{"compound": "Ag₃Pd₄Sn₂", "space_group": "C2/m, #12", "method": "PBEsol", "volume per atom [Å^3/atom]": 16.4}
{"compound": "BaSc₂Te₄", "space_group": "Pnma, #62", "method": "r2SCAN", "volume per atom [Å^3/atom]": 32.4}
{"compound": "chalcopyrite silver aluminum selenide", "space_group": "I4̄2d, #122", "system": "+0.5% uniaxial strain along [001]", "method": "HSE06", "volume per atom [Å^3/atom]": 24.8, "experiment": "unstrained AgAlSe2 (I-42d): volume = 23.83 Å³/atom (diffraction)"}
{"compound": "Rb3ReN3", "space_group": "P21/c", "method": "r2SCAN", "volume per atom [Å^3/atom]": 21.9}
{"compound": "Al₆PtRu₅", "space_group": "Cmmm, #65", "method": "PET-OMat-S (machine-learned potential)", "volume per atom [Å^3/atom]": 13.6}
{"compound": "Hf₀.₉₅₂Cr₀.₀₄₈Se₂", "space_group": "P3̄m1, #164", "system": "random solid solution", "method": "r²SCAN+rVV10", "volume per atom [Å^3/atom]": 24.9}
{"compound": "Ni₆SiZr₂", "space_group": "C2/m, #12", "method": "r2SCAN", "volume per atom [Å^3/atom]": 12.7}
{"compound": "C₁₀H₁₃NaO₉", "space_group": "P1̄, #2", "method": "r²SCAN+rVV10", "volume per atom [Å^3/atom]": 8.8}
{"compound": "Hg₂PbS₆Sn₃", "space_group": "P3̄1m, #162", "method": "r²SCAN+rVV10", "volume per atom [Å^3/atom]": 23.8}
{"compound": "AlGe₂La", "space_group": "P3̄m1, #164", "method": "r2SCAN", "volume per atom [Å^3/atom]": 23.1}
{"compound": "AsB₂P", "space_group": "I4̄2d, #122", "system": "+0.8% uniaxial strain along [001]", "method": "GFN1-xTB (tight binding)", "volume per atom [Å^3/atom]": 12.6}
{"compound": "Be₄Te₅Zn", "space_group": "I4̄m2, #119", "method": "GFN1-xTB (tight binding)", "volume per atom [Å^3/atom]": 22.8}